Simulation summary

Within HSE06 + SOC, hole carriers in TeO2 in Ima2 is found to have a Seebeck coefficient at 900 K (doping 1e+18 per cm³) of 782 μV/K, a Seebeck coefficient at 900 K (doping 1e+19 per cm³) of 583 μV/K, a Seebeck coefficient at 900 K (doping 1e+20 per cm³) of 385 μV/K and a Seebeck coefficient at 900 K (doping 1e+21 per cm³) of 190 μV/K. CaAgPuCl6 in P-31c was studied in r2SCAN+rVV10, where its sizes of spin moments (with spin-orbit coupling, Pu) equals 4.54 μB and its net spin moment (with spin-orbit coupling) equals 4.86 μB per formula unit. Within DFT (PBEsol), Fe6Mn3PdNi2 in P4/mmm (remark: doubtful) is found to have a formation energy of 0.0 eV/atom. Within r2SCAN+U, Ca2Mn3O8 in C2/m (for T = 600 K) is found to have a frequency below which heat is carried in 100 nm grains (50%) of 111 cm-1 and a frequency below which heat is carried in 100 nm grains (90%) of 282 cm-1. Within DFT-LDA, CuCd2GaTe4 in I-42m is found to have a calculated band gap of 0.4 eV. N on O's site next to S on O's site in monoclinic HfO2 in P21/c was studied in HSE06 hybrid DFT (remark: N_O–S_O(+5) may not be converged; the host may rearrange around N_O–S_O(+3); a level of N_O–S_O may be missing), where its transition level above valence band (+5/+3) equals 1.48 eV and its transition level below conduction band (+5/+3) equals 4.21 eV. Fe3In2S2 in R-3m was studied in r2SCAN meta-GGA, where its resistivity times mean free path along worst axis equals 36.0 ×10⁻¹⁶ Ω m² and its spin polarisation of current equals 52 %. Experimentally, TaS2 (P63/mmc) has a volume of 19.18 Å³/atom (diffraction). TaS2 in Fmm2 (optimized from a Cmm2 structure) was studied in rVV10, where its volume equals 20 Å³/atom.